compound	symmetry	theory	result	expt.
RaHgF5	Immm	HSE	calculated smallest direct band-gap energy E_g,dir 1.24 eV	-
RbY(SeO4)2	P-3	HSE	calculated smallest direct band-gap energy E_g,dir 6.21 eV; calculated band gap including spin-orbit coupling 6.20 eV	-
BaSrMgAsP	Cmc21	r2SCAN+rVV10	calculated smallest direct band-gap energy E_g,dir 1.45 eV	-
FrTlCl3	Fm-3m	HSE	calculated smallest direct band-gap energy E_g,dir 2.20 eV; calculated band gap including spin-orbit coupling 1.51 eV; calculated SOC-corrected minimum direct gap 2.19 eV	-
LaCm(PO4)2	I-4m2	HSE	calculated smallest direct band-gap energy E_g,dir 7.05 eV; calculated band gap including spin-orbit coupling 6.11 eV	-
BaBiSe3	P212121	HSE	calculated smallest direct band-gap energy E_g,dir 1.52 eV; calculated band gap including spin-orbit coupling 0.88 eV; calculated SOC-corrected minimum direct gap 1.19 eV	band gap = 0.9 eV (orthorhombic BaBiSe3 type, powder, 300 K, diffuse reflectance)
K2SnAs2Se6	P-3	HSE	calculated smallest direct band-gap energy E_g,dir 1.63 eV; calculated band gap including spin-orbit coupling 1.33 eV; calculated SOC-corrected minimum direct gap 1.60 eV	-
Ba3PaF10	Cmcm	HSE	calculated smallest direct band-gap energy E_g,dir 3.25 eV	-